Compound; Symmetry; System; experimental value; Theory; Remark; Highest zone-center phonon frequency [cm⁻¹]
alpha-SnSe; -; -; -; rVV10; without LO-TO splitting; 173
AlCsSiO₄; Pna2₁; -; -; DFT-r2SCAN; without LO-TO splitting; 1127
SnPd₅Se₂; I4/mmm; (001) biaxial strain, ε = -3%; -; rVV10; without LO-TO splitting; 224
lacunar spinel Mo₄AlS₈; F4̄3m; -; -; DFT-r2SCAN; without LO-TO splitting; 469
AlGa₂In₂As₅; Imm2; -; -; DFT-r2SCAN; without LO-TO splitting; 356
SnCdRb₂Br₆; R3; -; -; DFT-PBEsol; without LO-TO splitting; 162
CaCo2Si2; I4/mmm; -; -; DFT-PBEsol; without LO-TO splitting; 404
VCaKO₄; Cmcm; -; -; DFT-r2SCAN; without LO-TO splitting; 903
Zn₂CdMgS₄; Cm; (001) biaxial strain, ε = +1.6%; -; DFT-r2SCAN; without LO-TO splitting; 344
BiSn₆Au₃Sb₂; C2/m; under uniaxial strain of -1.5% in the [001] direction; -; PET-OMat-S (machine-learned potential); without LO-TO splitting; 119
β-HfBaP₂O₈; -; -; -; MACE-MPA-0 (machine-learned potential); without LO-TO splitting; 1145
Hf₃WS₈; P6̄m2; -; -; r²SCAN+D3(BJ); without LO-TO splitting; 412
Ga₃BN₄; Cm; -; -; DFT-r2SCAN; without LO-TO splitting; 825
SrO; P6₃/mmc; initialized in the wurtzite phase; SrO (Fm-3m): highest zone-centre phonon = 224.2 cm⁻¹ (TO mode); DFT-r2SCAN; without LO-TO splitting; 323
SnCaGeO₅; C2/c; -; -; DFT-r2SCAN; without LO-TO splitting; 841
Ir₄TaCa₂Si₃; P4̄m2; -; -; DFT-PBEsol; without LO-TO splitting; 429
Al₃Ni₄W; I4/mmm; -; -; DFT-PBEsol; without LO-TO splitting; 372
ZrSrSi₂O₇; C2; -; -; DFT-r2SCAN; without LO-TO splitting; 979
SrBePH; P3m1; on the lattice of CaBePH; -; DFT-HSE06; without LO-TO splitting; 1528
AuGaTe2; I-42d; -; -; PET-OMat-S (machine-learned potential); without LO-TO splitting; 182
InAuCoPd; Pmmm; -; -; PET-OMat-S (machine-learned potential); without LO-TO splitting; 190
BiN₂F₅; Immm; -; -; PET-MAD-S 1.6+D3(BJ) (machine-learned potential); without LO-TO splitting; 2401
TbTlS₂; R3̄m; -; -; r²SCAN+rVV10; without LO-TO splitting; 276
CrYOTe₂; C2/m; -; -; DFT-r2SCAN; without LO-TO splitting; 468
GaIn₃Sb₄; I4̄2m; -; -; DFT-PBEsol; without LO-TO splitting; 202
rock-salt PbSe; Fm-3m; -; zone-centre TO phonon = 44 cm⁻¹ (300 K); RPBE; "negative for an imaginary frequency, though too near zero to be told from a real one; without LO-TO splitting"; -18
InAl4P5; R3m; at 3 GPa; -; DFT-PBEsol; without LO-TO splitting; 482
SnGeSi₆; Pmm2; under +4.5% shear between [010] and [001]; -; DFT-r2SCAN; without LO-TO splitting; 492
BaZnGa2; Cmcm; -; -; DFT-PBEsol; without LO-TO splitting; 204
L12 Rh₃Nb; -; -; -; DFT (LDA); without LO-TO splitting; 221
In3Al4P7; R3m; +1.2% uniaxial strain along [1-100]; -; DFT-PBEsol; without LO-TO splitting; 458
InScCa₂O₅; Cmc2₁; -; -; DFT-r2SCAN; "has imaginary modes; without LO-TO splitting"; 668